Computed values

- Mn2AlB2 MAB phase, +1% uniaxial strain along [001]: HISS (remark: doubtful: the run may have ended in a false, metastable or unconverged electronic or spin state) mean density of states in a window of roughly ±0.2 eV centred on E_F 0.224 states/eV per atom, degree of spin polarisation around E_F -33.30 %, highest spin moment of any atom 1.095 μB, strain energy per atom 1.081 meV/atom, uniaxial stress (tension positive) 4.311 GPa; vs observed: unstrained Mn2AlB2 (Cmmm): ordered moment 0.71 μB (for Mn, at 1.6 K, by neutron diffraction)
- TaSe2 (R-3m), +1.6% uniaxial strain along [1-100]: vdW-DF2 mean density of states in a window of roughly ±0.2 eV centred on E_F 0.745 states/eV per atom, average v_F 3.690 10⁵ m/s, strain energy per atom 1.772 meV/atom, uniaxial stress (tension positive) 1.367 GPa
- AgSnBi (Cm): OFR2 mean density of states in a window of roughly ±0.2 eV centred on E_F 0.305 states/eV per atom, average v_F 5.753 10⁵ m/s
- orthorhombic SrCuO2, +1% uniaxial strain along [010]: PBEsol mean density of states in a window of roughly ±0.2 eV centred on E_F 0.732 states/eV per atom, degree of spin polarisation around E_F -1.44 %, highest spin moment of any atom 0.095 μB